AlGaInN<sub>3</sub> (space group P3m1) (-0.8% (0001) biaxial strain) was studied in PET-MAD-S 1.6+D3(BJ) (machine-learned potential), where its average volume per atom equals 12 Å3/atom.
Within PBEsol+SOC, L10 ZnPt (space group P4/mmm) is found to have a N(E) within ~0.2 eV of E<sub>F</sub> of 0.220 states/eV per atom and a ⟨v<sub>F</sub>⟩ of 10.84 10⁵ m/s.
Within mTASK, rock-salt calcium oxide (space group Fm-3m) is found to have a calculated mTASK band gap of 5.78 eV. Experimentally, it has a band gap of 7.0 eV.
TiNaBr<sub>4</sub> (space group P2<sub>1</sub>/c) was studied in r²SCAN+rVV10, where its average volume per atom equals 27 Å3/atom.
half-Heusler ScAuSn (space group F-43m) was studied in PET-OMAD-S (machine-learned potential) (remark: without LO-TO splitting), where its highest Γ-point phonon frequency equals 210 cm⁻¹.
L12 Pt<sub>3</sub>Hf (space group Pm-3m) was studied in phonons alone in r²SCAN, at 300 K, where its electron λ<sub>mfp</sub> (300 K, r2SCAN) equals 119.4 nm.
Within DFT (r2SCAN), hexagonal indium nitride (remark: doubtful: the gap is so narrow that the bands may be crossed or inverted) is found to have a calculated direct band gap of 0.074 eV. As measured, it has a band gap of 0.7 eV (wurtzite, 298 K, approximate).
AuCu3-type Sn<sub>3</sub>Th was studied in DFT-PBEsol, where its average volume per atom equals 26 Å3/atom. Experimentally, it has a volume of 26.31 Å³/atom (diffraction).
WMnN<sub>2</sub> (space group P6<sub>3</sub>/mmc) was studied in DFT (r2SCAN), where its calculated density equals 10.98 g cm⁻³ and its cohesive energy equals 5.82 eV atom⁻¹.
Within DFT (r2SCAN), a (100)-oriented TlPd<sub>6</sub>Sr<sub>2</sub> surface (space group C2/m) is found to have a specific surface energy of 1.0 J/m2.
B2 AuMg (space group Pm-3m) (uniaxial [001] strain of -2.4%, laterally clamped) was studied in EAM (force field) (remark: without LO-TO splitting), where its highest Γ-point phonon frequency equals 271 cm⁻¹.
Within r²SCAN+rVV10, Ti<sub>5</sub>MgRb<sub>2</sub>O<sub>12</sub> (space group Imm2) is found to have an average volume per atom of 14 Å3/atom.